Q: What does r²SCAN with hybrid band edges give for the 4H-SiC–a-Dy0.7Hf0.3O1.65 interface (remark: a learned potential made the glass; 4f levels left out)?
A: The valence band offset (barrier for holes) is 2.67 eV.

Task: estimate the DFT-r2SCAN result for orthorhombic GeNSc4Si (Cmcm).
Answer: net magnetization 0.064 T and spin polarization ratio at the Fermi level 50 %

Task: estimate the DFT-r2SCAN result for triclinic CuErO8W2 (P-1) (remark: 4f levels left out).
Answer: linear pressure coefficient of Eg -40.9 meV/GPa, calculated slope of Eg versus the natural logarithm of volume 3.69 eV, calculated slope of the minimum direct gap vs. ln(V/V0) 3.39 eV and bulk modulus 90.1 GPa

Q: What does DFT-r2SCAN give for a (10-2)-oriented surface of monoclinic O7SrV2Zn (P2_1/c) (outermost layer O, subsurface O and O)?
A: The out-of-plane displacement of outer oxygen atoms (positive away from the slab centre) is -0.06 Å.

Task: estimate the DFT-r2SCAN result for K3Ag2AuAs2 (C2/m) (+2.4% biaxial strain in the (001) plane) (remark: doubtful).
Answer: conduction-band effective mass 0.32 m₀

Q: What does DFT-r2SCAN give for Rb2Zn3O4 (C2/c)?
A: The calculated lowest direct bandgap is 2.03 eV.

Task: estimate the r²SCAN-L result for CaAg3Ga2 (Cmmm) (-2% biaxial strain in the (001) plane).
Answer: D(E) averaged from about 0.2 eV below to about 0.2 eV above EF 0.330 states/eV per atom and mean in-plane stress (negative in compression) -3.005 GPa

Task: estimate the DFT-r2SCAN result for orthorhombic CuPdRhTi (Pmmm).
Answer: Im ε_inter at ħω = 0.5 eV 13, Im ε_inter at ħω = 0.75 eV 16, Im ε_inter at ħω = 1 eV 22, Im ε_inter at ħω = 1.25 eV 34, Im ε_inter at ħω = 1.5 eV 40 and Im ε_inter at ħω = 2 eV 60

Task: estimate the DFT-r2SCAN result for orthorhombic Ba4Hf3O12Ti (Amm2).
Answer: number of 2p electrons per oxygen atom in filled states 5.1 and occupied O 2p band center relative to the valence band maximum -1.80 eV

Q: What does DFT-r2SCAN give for rhombohedral AuIrPt2 (R-3m)?
A: The ratio of absorption cross-section to particle volume for a small sphere suspended in water at wavelengths of 400 to 700 nm is 12 μm²/μm³ and the ratio of absorption cross-section to particle volume for a small sphere suspended in water at wavelengths of 700 to 1350 nm is 2.2 μm²/μm³.

Q: What does r²SCAN+rVV10 give for rhombohedral As2CaPb2 (R-3m)?
A: The cell volume per atom is 28 Å³ per atom.

Q: What does DFT-r2SCAN give for tetragonal FeNi (I4_1/amd)?
A: The Im ε_inter at ħω = 0.5 eV is 34, the Im ε_inter at ħω = 0.75 eV is 34, the Im ε_inter at ħω = 1 eV is 23, the Im ε_inter at ħω = 1.25 eV is 19, the Im ε_inter at ħω = 1.5 eV is 22 and the Im ε_inter at ħω = 2 eV is 30.

Q: What does r²SCAN+rVV10 give for RuAl2(101) grown on BaCu4S3(010)?
A: The work of separation per unit area is 1.20 J/m2, the d_min (film–substrate) is 2.41 Å and the dipole-induced potential shift at the interface is 1.85 eV.

Task: estimate the DFT-r2SCAN result for tetragonal cesium tetrafluoromanganate(II) (I4/mmm) (remark: not the ground state).
Answer: cell volume per atom 20 Å³ per atom

Q: What does DFT-r2SCAN give for Cr2CoC (Pnma)?
A: The bulk elastic modulus is 175 GPa.

Q: What does r²SCAN+rVV10 give for tetragonal CuPSiZr (P4/nmm)?
A: The D(E) averaged from about 0.2 eV below to about 0.2 eV above EF is 0.156 states/eV per atom.

Task: estimate the r²SCAN+U result for monoclinic ferrous pyrophosphate (P2_1/c) (300 K).
Answer: ω at 50% κph accumulation (100 nm grains) 110 cm-1 and ω at 90% κph accumulation (100 nm grains) 314 cm-1

Task: estimate the r²SCAN + spin-orbit coupling result for monoclinic BCuSSe (Cc).
Answer: σ/τ (undoped, 900 K) 0.00019 ×10¹⁸ per Ω m s

Task: estimate the DFT-r2SCAN result for rhombohedral CoLa2NiO6 (R-3).
Answer: frequency of the highest optical mode at Γ in the computed cell 575.9 cm-1, maximum site-projected spin moment 1.470 μB and alloy formation enthalpy from the R-3c parent compounds LaNiO3 and LaCoO3 -13.58 meV per atom

Task: estimate the DFT-r2SCAN result for SrLaSn2 (P4/mmm).
Answer: wavelength at the reflectance minimum 500 nm and R at the reflectance dip 48 %

As measured, TaCo3 (Pm-3m) has a volume of 12.36 Å³/atom (diffraction).
Task: estimate the DFT (LDA) result for L12 TaCo3 (Pm-3m).
Answer: cell volume per atom 11 Å³ per atom

Q: What does DFT-HSE06 give for Be on B's site next to a vacancy of As in cubic BAs (F-43m) (remark: Be_B–v_As(-1) can rearrange into a lower defect; Be_B–v_As can rearrange into a lower defect; v_As(-1) can rearrange into a lower defect)?
A: The complex binding energy (Fermi level at the conduction band minimum, positive = bound) is 0.48 eV.

Task: estimate the DFT-r2SCAN result for tetragonal Rh12Si5 (I4/m).
Answer: real relative permittivity (n² − k²) at 633 nm -7.2 and ε″(633 nm) 23

Task: estimate the DFT-r2SCAN result for orthorhombic CoPd2 (Pnma).
Answer: Drude plasma frequency 5.24 eV, root-mean-square Fermi velocity 5.02 ×10⁵ m/s, ρλ 12.3 ×10⁻¹⁶ Ω m², smallest intraband plasma frequency 5.14 eV, plasma frequency along the direction where it is highest 5.29 eV and ρλ product along the best axis 10.5 ×10⁻¹⁶ Ω m²

Task: estimate the DFT-PBEsol result for rhombohedral Al3CuSc2 (R-3m).
Answer: elastic shear modulus 69 GPa and Young's modulus 168 GPa

Task: estimate the DFT-r2SCAN result for tetragonal AlLa2Rh4Si3 (P-4m2) (remark: metallic, and in good metals electrons carry most of the heat).
Answer: Pugh's ductility index (B/G) 3.16, longitudinal wave velocity 5.25 km s⁻¹, transverse sound velocity 2.48 km s⁻¹, mean acoustic wave velocity 2.79 km s⁻¹, Debye temperature (ΘD) 318 K and κ_min 0.83 W/m·K

Task: estimate the DFT-HSE06 result for hexagonal CuLaO2 (P6_3/mmc) (-0.5% isotropic strain within the (0001) plane).
Answer: calculated energy gap 3.9 eV

Task: estimate the r²SCAN+U result for monoclinic O6PuRb3Sr2 (C2/m).
Answer: absolute value of the spin moment μS at the Pu site (SOC included) 2.65 μB and net spin magnetisation including spin-orbit coupling 2.84 μB per formula unit

Q: What does r²SCAN+rVV10 give for CsErSiS4 (P212121) (at 600 K)?
A: The κL,a is 0.59 W/m·K, the lattice thermal conductivity along the b axis is 0.80 W/m·K and the c-axis phonon thermal conductivity kph is 0.31 W/m·K.

Task: estimate the DFT-r2SCAN result for AgRh5S8 (F-43m).
Answer: elastic constant C11 156 GPa, elastic constant C12 98.0 GPa and elastic constant C44 27.0 GPa

Task: estimate the DFT-r2SCAN result for monoclinic Pd5Pt5V2 (C2/m).
Answer: calculated energy gap including spin-orbit interaction 0.00 eV

Task: estimate the GAM result for a Rh(Ga) center in zinc-blende gallium nitride (F-43m) (1/16 substitution).
Answer: ΔE_sub 4.5 eV